{"compound": "LiBaF3", "space_group": "No. 221", "method": "r2SCAN+rVV10", "density [g cm⁻³]": 5.38, "decomposition energy ΔE_d (compound minus competing phases) [meV per atom]": -38, "crystal binding energy relative to isolated atoms [eV/atom]": 5.15, "measured": "density 5.24 g/cm³ (single crystal)"}
{"compound": "TiO", "space_group": "No. 221", "method": "r2SCAN+U", "average volume per atom [Å3/atom]": 11.4, "measured": "TiO (Fm-3m): volume 9.11 Å³/atom (diffraction)"}
{"compound": "hcp Mg", "space_group": "No. 194", "method": "PBE", "electronic density of states near the Fermi level (within about 0.4 eV) [states/eV per atom]": 0.411}
{"compound": "V3As2O9", "space_group": "No. 100", "method": "r2SCAN+U+rVV10", "density [g cm⁻³]": 4.33, "decomposition energy ΔE_d (compound minus competing phases) [meV per atom]": 29}
{"compound": "ordered PdTe0.5Se1.5", "space_group": "No. 1", "method": "r2SCAN", "ΔH_f [eV/atom]": -0.31}
{"compound": "matlockite-type BaHBr", "method": "PBE", "ΔH_f [eV/atom]": -1.45}
{"compound": "wurtzite InN", "space_group": "No. 186", "system": "-2.4% biaxial strain in the (0001) plane", "method": "HSE06+D3(BJ)", "calculated energy band gap [eV]": 0.70, "measured": "unstrained InN (P63mc): band gap 0.7 eV (approximate)"}
{"compound": "ZnWO4", "space_group": "No. 15", "system": "sheet, 1 layer", "method": "PBE+D3(BJ)", "cleavage energy [J/m2]": 0.36}
{"compound": "PtSeTe", "system": "sheet, two layers, parallel, Te over Se", "method": "PBE+D3(BJ)", "interlayer binding energy of the bilayer [J/m2]": 0.308}
{"compound": "C15 ZrMo2", "space_group": "Fd-3m", "method": "r2SCAN", "total magnetic moment per atom [μB per atom]": 0.00}
{"compound": "Ta7Ni6Os3B2", "space_group": "No. 38", "method": "PBE", "calculated energy band gap [eV]": 0.00}
{"compound": "CaZnBiF(100) surface", "space_group": "No. 129", "system": "8.4 Å film", "method": "HSE06@PBE", "calculated min. direct gap [eV]": 0.551}
{"compound": "ordered Cs0.25Na0.75I", "space_group": "No. 221", "method": "PET-OMAD-S (machine-learned potential)", "remark": "doubtful: the cell and its end members may not have kept one structure", "formation energy referenced to the Fm-3m phases of NaI and CsI [meV per atom]": 101.4}
{"compound": "Li2PbO3", "space_group": "No. 15", "method": "DD-r2SCANH with spin-orbit coupling", "calculated energy band gap [eV]": 2.91}
{"compound": "Y2NI2", "space_group": "P-3m1", "method": "r2SCAN+rVV10", "density [g cm⁻³]": 5.81, "decomposition energy ΔE_d (compound minus competing phases) [meV per atom]": 83, "crystal binding energy relative to isolated atoms [eV/atom]": 4.91, "total density of states (TDOS) at E_F [per eV per atom]": 0.35}
{"compound": "PbBr2", "space_group": "No. 225", "method": "r2SCAN", "CBM effective mass [m0]": 0.41}